Computed values

Within r2SCAN, cubic Nb6VAl (#200) is found to have a J_s of 0.10 T and an electron spin polarisation at ε_F of -20 %.
triclinic AgReCl4 (#2) was studied in r2SCAN+rVV10, where its magnitude of the Re spin magnetic moment with spin-orbit coupling equals 0.60 μ_B.
Ba2ReO5 (Pnma) was studied in r2SCAN, where its Néel point equals 38 K, its T_ord (mean field) equals 226 K, its Θ_CW equals -218 K, its energy span of the magnon dispersion equals 169 meV, its largest spin-wave velocity equals 72 km/s and its spin-wave velocity along the slowest direction equals 12 km/s.
amorphous tin silicon oxide (Si/(Sn+Si) = 0.26) was studied in r2SCAN+rVV10 (remark: a learned potential made the glass), where its mass per unit volume equals 5.42 g/cm³.
Tb_{Dy} in tetragonal DyNbO4 (#88) (growth conditions giving the lowest defect formation energy) was studied in r2SCAN with HSE06 band edges (remark: further charges may be stable), where its formation energy at the VBM for charge state 0 equals -0.01 eV.
Within r2SCAN, NpH2 (Fm-3m) is found to have a net magnetization of 0.0 μ_B/atom.
Within r2SCAN+U, monoclinic CaFeO2Cl (#12) (at 300 kelvin) is found to have a phononic part of the thermal conductivity of 5.0 W/m·K, a phonon thermal conductivity of the isotopically pure crystal of 5.1 W/m·K, a polycrystalline lattice thermal conductivity (100 nm grain size) of 3.7 W/m·K, a lattice thermal diffusivity of 2.4 mm²/s, a heat capacity at constant volume (C_v) of 2.11 MJ/(m³ K) and a mode-heat-capacity-weighted average anharmonic linewidth as a percentage of frequency of 2.0.
rhombohedral Ca3SeO6 (#148) was studied in r2SCAN (remark: without LO-TO splitting), where its ω_max(Γ) equals 701 cm^-1.
tetragonal Sr4PbS5 (#139) (using the Sr4CaS5 cell parameters) was studied in r2SCAN, where its avg. NN distance r_NN equals 2.980 Å and its average Pb-site bond length (6 nearest neighbors) equals 2.991 Å.
Within DD-RSH-CAM, Ta_{i} in alpha-Si3N4 (#159) (remark: further charges may be stable) is found to have a ZPL position for electron capture by a center of charge +2 of 3.86 eV, a reorganization energy for electron capture by the q = +2 defect of 0.57 eV, a mean phonon energy ħω for electron capture at q = +2 of 86 meV, a S (Huang–Rhys, lower bound) for e⁻ capture at q = +2 of 6.6, a classical ΔE_b for nonradiative electron capture at charge +2 of 4.73 eV and a photoluminescence peak energy for radiative recombination of a conduction-band electron with the defect in charge state +2 of 3.28 eV.
Within r2SCAN, Ba2Ag7Zn (P-4m2) is found to have a reflectance at 450 nm of 67 %, a reflectance at 550 nm of 71 %, a reflectance at 633 nm of 68 % and a reflectance at 650 nm of 66 %.
Within PBEsol, trigonal BaLaAu2Zn2 (#164) is found to have a B_0 of 57 GPa.
α2-Ti3Al was studied in r2SCAN+DMFT at 600 K with a fixed double counting, where its spectral weight on magnetic ions normalised to the total at the poorer edge of the DMFT energy gap, assigned 0 if there is no gap or a broad band sets it equals 0.00 %.
B on Mg's site in MgO (Fm-3m) was studied in HSE06, where its E(+/0) - E_VBM equals 5.69 eV, its E_CBM - E(+/0) equals 0.85 eV, its E(0/−) - E_VBM equals 6.22 eV and its E_CBM - E(0/−) equals 0.32 eV.
a-Ag–Te–Se (5 at.% Ag, 70 at.% Te and 25 at.% Se) was studied in r2SCAN with HSE06's shift (remark: a learned potential made the glass), where its real part of the refractive index at 1550 nm equals 4.830.
Within r2SCAN, zinc-blende GeSi (at 300 kelvin) is found to have a frequency at 50% cumulative lattice thermal conductivity of 67 cm^-1 and a frequency at 90% cumulative lattice thermal conductivity of 131 cm^-1.
Within r2SCAN, orthorhombic LiB6C (#38) is found to have a largest squared electromechanical coupling factor for thickness-shear vibration of 0.9 %, a highest transverse thin-film piezoelectric coefficient e_31,f of 0.34 C m⁻² and a (e_31,f²/ε)_max of 1.9 GPa.
Within PET-OMAD-S (machine-learned potential), rhombohedral InAl4P5 (#160) ((0001) biaxial strain, ε = -0.5%) is found to have a κ_l,avg (300 K) of 29.20 W/m·K, a lattice thermal conductivity perpendicular to the c axis at 300 K of 37.30 W/m·K and an average lattice thermal conductivity of the isotopically pure crystal at 300 K of 29.23 W/m·K.
trigonal MgCdZnS3 (#156) was studied in PBEsol, where its direction-averaged hole mass m_h (harmonic mean) equals 0.441 m_0, its G_H equals 20.77 GPa, its E_VRH equals 56.26 GPa, its elastic modulus C11 equals 96.56 GPa and its elastic modulus C12 equals 47.70 GPa.
Within r2SCAN, orthorhombic CuPdSbSe3 (#19) is found to have a Pugh's ratio B/G of 2.22, a longitudinal speed of sound of 3.19 km/s, a shear-wave speed c_s of 1.70 km/s, an average sound velocity of 1.90 km/s, a Debye characteristic temperature of 199 K and a glass limit of κ_lat of 0.45 W/m·K.
MgZr3C (Pm-3m) was studied in SCAN, where its volume equals 19 Å3/atom.
tetragonal BaGa2Al2 (#139) was studied in r2SCAN, where its bandwidth of hyperbolic dispersion equals 0.00 eV and its mean interband ε″ (800–2500 nm) equals 26.
monoclinic Ca5VO6 (#12) (at 300 kelvin) was studied in r2SCAN+U, where its phononic part of the thermal conductivity equals 18 W/m·K, its phonon thermal conductivity of the isotopically pure crystal equals 18 W/m·K, its polycrystalline lattice thermal conductivity (100 nm grain size) equals 9.7 W/m·K, its lattice thermal diffusivity equals 6.8 mm²/s, its heat capacity at constant volume (C_v) equals 2.64 MJ/(m³ K) and its mode-heat-capacity-weighted average anharmonic linewidth as a percentage of frequency equals 1.3.
orthorhombic Li3AuS2 (#72) was studied in r2SCAN, where its volume equals 17 Å3/atom. When Li3AuS2 (Ibam) is measured, the volume is 17.04 Å³/atom (153 K, diffraction).